crystal  space group  method  remark  Curie–Weiss θ [K]  experimental value
Cs₂CdMnBr₆ (cesium cadmium manganese bromide)  R3̄m, no. 166  r2SCAN+U+rVV10  -  -20  -
Cl1 Fe2 O4 P1  C2/c, no. 15  r2SCAN+U  -  -52  Cl1 Fe2 O4 P1 (phase not stated): Curie-Weiss temperature -29 K (Curie-Weiss fit, 9-78 K, magnetic susceptibility)
Ba1 Cr1 I1 O6  P312, no. 149  r²SCAN  -  -72  -
La6CoTe2  P-62m  r²SCAN  -  -7.5  -
KSr₂Cr₂F₁₁ (potassium strontium chromium fluoride)  I4/mmm, no. 139  r2SCAN+U  -  -52  -
vanadium(II) sulfide (VS)  P6₃/mmc, no. 194  r²SCAN  With all its spins parallel, the crystal lies 622 meV per spin above this order in r2SCAN, which is far more than in the model. So its spins don't follow the model, and none of these values can be relied on  -851  -
Hf-Ta-Mn-Fe compound HfTaMnFe  P4mm, no. 99  r²SCAN  -  294  -
double perovskite Sr₂LuRuO₆  -  r²SCAN  -  -219  Curie-Weiss temperature -353 K
Y2FeAlO6  P21/c  r2SCAN+U  -  -40  -
Ni₂MnS₆ (nickel manganese sulfide)  C2/m, no. 12  r2SCAN+rVV10  -  -7.3  -
BiFeO3  R-3  r2SCAN+U  -  -37  -
ReB2-type manganese diboride  -  r²SCAN  The state that began with all its spins parallel has lost its moments, and lies 11 meV per spin above this order in r2SCAN, which is far less than parallel spins do in the model. So its spins don't follow the model, and none of these values can be relied on  -239  MnB2 (P6/mmm): Curie-Weiss temperature 148 K